Simulation summary

Within r2SCAN meta-GGA, AlSc3O [Pm-3m] is found to have an intrinsic resistivity at 300 K of 31.5 μΩ cm.
NaAuZn [P4/nmm] was studied in DFT (PBEsol), where its intrinsic resistivity at 300 K equals 18.0 μΩ cm.
Within r2SCAN meta-GGA, B2 cobalt aluminide is found to have an intrinsic resistivity at 300 K of 3.5 μΩ cm. When it is measured, the resistivity is 14 μΩ cm (295 K).
Within DFT (PBEsol), AuScGe [P6_3mc] is found to have an intrinsic resistivity at 300 K of 52.8 μΩ cm. In the lab, it shows a resistivity of 60 μΩ cm (polycrystal, 300 K).
Within DFT (PBEsol), LaRh2B2C [I4/mmm] (on the lattice of LaNi2B2C) is found to have an intrinsic resistivity at 300 K of 11.9 μΩ cm.
Within DFT (PBEsol), rock-salt TiN [Fm-3m] is found to have an intrinsic resistivity at 300 K of 14.2 μΩ cm. In experiments on it, the resistivity is 25 μΩ cm (face-centred cubic, 298 K).
AuCu3-type Pt3Y was studied in DFT (PBEsol) (remark: doubtful), where its intrinsic resistivity at 300 K equals 13.8 μΩ cm.
Within DFT (PBEsol), NiAs-type scandium monotelluride [P6_3/mmc] is found to have an intrinsic resistivity at 300 K of 46.5 μΩ cm.